| Crystal | Symmetry | Functional | Result | observed |
|---|---|---|---|---|
| MoCo4 | C2/m, no. 12 | PBEsol+DMFT | Sommerfeld coefficient γ 49.570 mJ/(mol K²) | - |
| NaAg2 | Fd-3m | r2SCAN | energy above hull (E_hull) 0.0 meV per atom; cohesive energy 2.35 eV/atom; N(EF) 0.27 per eV per atom; bare linear specific-heat coefficient γb 1.92 mJ/(mol K²); crystal density 6.39 g/cm^3 | Sommerfeld coefficient 2.7 mJ/(mol K²) (corrected for about 5 wt% of silver impurity, from the low-temperature heat capacity, on a polycrystal) |